According to rVV10, a sheet of NbWS2Se2 (space group C2/m) (1 layer) has a cleavage energy of 0.46 J/m².
According to r2SCAN+D4, substitutional arsenic on the oxygen site (next to 6 Sr) in ordered Ba₀.₂₅Sr₀.₇₅O (space group Pm3̄m, #221) (substituted fraction x = 1/16) has a substitution energy of 6.10 eV.
According to r2SCAN + SOC, BaLaAuSeS2 (space group Cmcm) has a undoped conductivity over relaxation time (a, 900 K) of 6.3e-05 ×10¹⁸ per Ω m s, a undoped conductivity over relaxation time (b, 900 K) of 1.5e-05 ×10¹⁸ per Ω m s and a undoped conductivity over relaxation time (c, 900 K) of 2.8e-05 ×10¹⁸ per Ω m s.
According to r2SCAN meta-GGA, Y2IrCuC (space group P4/mmm) has a wavelength (dip in reflectance) of 580 nm and a reflectance (dip in reflectance) of 41 %.
At the r2SCAN with HSE06 band edges level, ScGa2 on 6H-SiC(0001) (remark: this method failed its lab check) shows an electron barrier of 0.87 eV and a hole barrier of 2.04 eV.
According to r2SCAN+U+rVV10 and HSE06, Mn(PF6)2 (space group P-1) has a static permittivity of 4.5.
According to r2SCAN meta-GGA, a neutral potassium vacancy in Rb₂KHoF₆ (space group P2₁/c, #14) (at the K-rich extreme) has a defect formation energy of 7.49 eV.
According to PET-OMat-S (machine-learned potential), TaNbP2 (space group Pmm2) (+1.5% biaxial strain in the (010) plane, other dimensions held) has a lowest optical phonon at the zone centre (negative if imaginary) of 78.10 cm⁻¹.
At the r2SCAN meta-GGA level, D023 HfAl₃ shows an energy of formation of -0.44 eV per atom. Experiment gives HfAl3 (I4/mmm) a formation enthalpy of -148 kJ/mol (at 300 K, by direct drop calorimetry).
At the r2SCAN meta-GGA level, LiMg₂Ag (space group Fm3̄m, #225) shows a colour CIELAB (L*) of 73, a colour CIELAB (a*) of 45, a colour CIELAB (b*) of -13 and a colour CIELAB (C*) of 47.
According to r2SCAN+rVV10, a random solid solution of In₅.₂₅Ga₁.₇₅Te₁₀ (space group R32, #155) has a mixing energy of 3.6 meV/atom, an interaction parameter of 0.046 eV per shared site, a density of 5.56 g/cm³ and a volume above Vegard's law of 0.3 %.
At the HSE06 hybrid DFT level, a random solid solution of (SbₓBi₁₋ₓ)₂Se₃ (x = 0.25) (space group Pnma, #62) shows a calculated gap bowing of 0.20 eV.
According to r2SCAN meta-GGA, V₈Mo₃ (space group C2/m, #12) has an absorption of a small sphere in water (400 to 700 nm) of 10 μm²/μm³ and an absorption of a small sphere in water (700 to 1350 nm) of 4.2 μm²/μm³.
According to PBEsol+SOC, the (100) surface plane of BaFeRhAs₂ (space group I4̄m2, #119) (4.0 Å thick layer) has a largest spin moment on one atom of 2.330 μB and a largest orbital moment on one atom, in size of 0.036 μB.
According to r2SCAN meta-GGA, Sc₂ZrCo₂ (space group C2/c, #15) has a calculated band gap of 0.00 eV.
According to r2SCAN meta-GGA, Ni₃Pt₄Al (space group I4/mmm, #139) has a bulk modulus of 222 GPa.
At the r2SCAN meta-GGA level, LiCaN (space group Pnma, #62) shows a rms displacement at 298 K (Li, a) of 0.119 Å, a rms displacement at 298 K (Li, b) of 0.098 Å, a rms displacement at 298 K (Li, c) of 0.105 Å, a rms displacement at 298 K (Ca, a) of 0.078 Å, a rms displacement at 298 K (Ca, b) of 0.082 Å and a rms displacement at 298 K (Ca, c) of 0.082 Å.
At the MACE-MPA-0 (machine-learned potential) level, YMn₂Ga₂C (space group P4/mmm, #123) (-3% axial strain along [100] at fixed cross-section) shows an energy relative to the unstrained cell of 10.48 meV/atom and a uniaxial stress, positive in tension of -7.967 GPa.
At the r2SCAN meta-GGA level, Ca₂ZnHfS₅ (space group Cmc2₁, #36) shows a distance to the next valence band of 0.11 eV.
According to r2SCAN meta-GGA, KDyP₄O₁₂ (space group C2/c, #15) has an electron mass (along b) of 0.50 m_e, an electron mass (at 17° from a) of 0.52 m_e and an electron mass (at 17° from the normal to the ab plane) of 0.56 m_e.
According to Boltzmann equation in the hybrid HSE06, BaLaAlO₄ (space group P2₁2₁2₁, #19) (temperature: 600) has a mean lattice thermal conductivity in HSE06 at 600 K of 1.3 W/(m K), a lattice thermal conductivity in its worst direction at 600 K by the Boltzmann equation in HSE06 of 1.26 W/(m K), a ratio of the best direction's lattice thermal conductivity to the worst's at 600 K by the Boltzmann equation in HSE06 of 1.05, a mean width of the phonons, as a share of their frequency, at 600 K by the Boltzmann equation in HSE06 of 6.58 % and a share of the lattice thermal conductivity that is tunnelling between modes at 600 K by the Boltzmann equation in HSE06 of 44.42 %.
According to r2SCAN with HSE06 band edges, Li on Zn's site in Zn2Sn2AsP3 (space group C2) (in the growth that favours it most) has a formation energy with Fermi level at valence band top (charge 0) of 1.12 eV and a formation energy with Fermi level at valence band top (charge -1) of 1.14 eV.
At the r2SCAN meta-GGA level, ZrRhSi (space group P6̄2m, #189) shows a field gradient Vzz (Zr) of 0.82 ×10²¹ V/m², a field gradient's asymmetry (Zr) of 0.14, a quadrupole coupling size (Zr) of 3.51 MHz, a highest NQR line (Zr) of 1.05 MHz, a field gradient Vzz (Rh) of -2.70 ×10²¹ V/m² and a field gradient's asymmetry (Rh) of 0.39.
According to r2SCAN+rVV10, a neutral yttrium self-interstitial in La₂Y₂O (space group P4/mmm, #123) (30-atom supercell) has a density of states within about 0.4 eV of the Fermi level of 0.904 states/eV per atom.
At the r2SCAN+rVV10 level, Ti4SnTe8 (space group R-3m) shows a mean Bader charge (Ti) of 1.46 e, a mean Bader charge (Sn) of 0.87 e and a mean Bader charge (Te) of -0.84 e.
At the DD-RSH-CAM level, substitutional zirconium on the dysprosium site in DyMoO₄Cl (space group C2/m, #12) (remark: further charges may be stable; 4f levels left out) shows a transition level above valence band (+1/0) of 3.54 eV and a transition level below conduction band (+1/0) of 1.69 eV.
At the r2SCAN+rVV10 level, In(101) [I4/mmm] deposited on Ti₂N(111) [P4₂/mnm] shows a work of separation of 2.44 J/m², a shortest distance across of 2.65 Å and a contact potential of -0.375 eV.
At the r2SCAN meta-GGA level, Zr₄Co₃Ga₁₆ (space group P4/mmm, #123) shows a states at the Fermi level per eV per atom of its element (Zr 4d) of 0.72, a states at the Fermi level per eV per atom of its element (Co 3d) of 0.67, a states at the Fermi level per eV per atom of its element (Ga 4s) of 0.035 and a states at the Fermi level per eV per atom of its element (Ga 4p) of 0.14.
According to r2SCAN meta-GGA, La8Ge5Bi (space group I-4) (remark: metallic, and in good metals electrons carry most of the heat) has a bulk over shear modulus of 1.79, a longitudinal sound speed of 3.70 km/s, a transverse sound speed of 2.09 km/s, a mean sound speed of 2.33 km/s, a Debye temperature of 222 K and a minimum lattice thermal conductivity of 0.45 W/(m K).
According to r2SCAN meta-GGA, Bi₂InOsO₇ (space group Amm2, #38) has a density of 9.34 g/cm³, an energy above competing phases of 55 meV/atom and a cohesive energy of 4.52 eV/atom.
According to r2SCAN+rVV10 shifted to the HSE06 gap, RbNb₄Br₁₁ (space group Pmma, #51) has a calculated onset above band gap of 0.19 eV, an onset of direct absorption at 10 per μm of 1.42 eV, a direct absorption at 589 nm of 2.7 per μm and an efficiency of an ideal solar cell 0.5 μm thick by direct absorption of 26.5 %.
At the HISS level, NiAuAgIn2 (space group P3m1) shows a volume of 19.0 Å³ per atom.